DFT results

When Fe$_{3}$Zn (R$\bar{3}$m) is calculated with r2SCAN meta-GGA, the cell volume per atom is 12 Å3/atom. We ran PET-OMAD-S (machine-learned potential) on monoclinic WO3 (P21/c) (at 5 GPa) and found that its cell volume per atom is 12 Å3/atom. Experimentally, WO3 (P21/c) at ambient pressure has a volume of 13.24 Å³/atom (diffraction).